{"formula": "V2O5", "sg": "C2/m", "xc": "r2SCAN+rVV10", "density ρ [g/cm3]": 3.40, "atomisation energy per atom [eV atom⁻¹]": 5.89, "measured": "V2O5 (Pmmn): density 3.35 g/cm³ (298 K); V2O5 (orthorhombic, Pmmn): cohesive energy 3802 kJ/mol (atomization energy at 0 K)"}
{"formula": "CsRbMoO4", "sg": "P63mc", "xc": "PBE", "density ρ [g/cm3]": 3.48, "atomisation energy per atom [eV atom⁻¹]": 5.01}
{"formula": "MgMn", "sg": "Pm-3m", "xc": "r2SCAN", "density ρ [g/cm3]": 3.70, "formation energy with respect to competing phases [meV per atom]": 100, "atomisation energy per atom [eV atom⁻¹]": 2.38, "DOS(EF) [per eV per atom]": 0.30}
{"formula": "LiTl2Br6", "sg": "P-1", "xc": "r2SCAN", "density ρ [g/cm3]": 5.25, "formation energy with respect to competing phases [meV per atom]": 54, "atomisation energy per atom [eV atom⁻¹]": 2.37}
{"formula": "Zr3Co", "sg": "Cmcm", "xc": "PBE", "mean atomic volume [A^3/atom]": 19.8, "measured": "volume 19.83 Å³/atom (diffraction)"}
{"formula": "BaCo6Ni6B6", "sg": "R-3m", "xc": "a learned potential, Reuss's bound at 300 K, on a structure that the potential relaxed and DFT didn't", "Reuss-averaged bulk modulus BR at 300 K (ML potential) [GPa]": 180.9}
{"formula": "OsO2", "sg": "P42/mnm", "case": "-4.5% biaxial strain in the (110) plane", "xc": "PET-OMat-S (machine-learned potential)", "mean atomic volume [A^3/atom]": 10.3, "measured": "unstrained OsO2 (P42/mnm): volume 10.75 Å³/atom (diffraction)"}
{"formula": "LuInSe2", "sg": "R-3m", "xc": "HSE06", "computed minimum direct band gap [eV]": 2.03, "density ρ [g/cm3]": 6.68, "formation energy with respect to competing phases [meV per atom]": 40}
{"formula": "Ti2RhIrSn2", "sg": "P21/m", "case": "spin polarization neglected", "xc": "r2SCAN+rVV10", "mean atomic volume [A^3/atom]": 17.5}
{"formula": "PtTe", "sg": "R-3m", "xc": "r2SCAN+rVV10", "solar absorption efficiency of a flat surface [%]": 37}
{"formula": "BaPtTe", "sg": "P213", "xc": "r2SCAN+rVV10", "ΔHf [eV atom⁻¹]": -1.13}
{"formula": "Ce12Ni2Sn3", "sg": "I4/mmm", "xc": "r2SCAN", "net spin moment [μB/atom]": 0.98}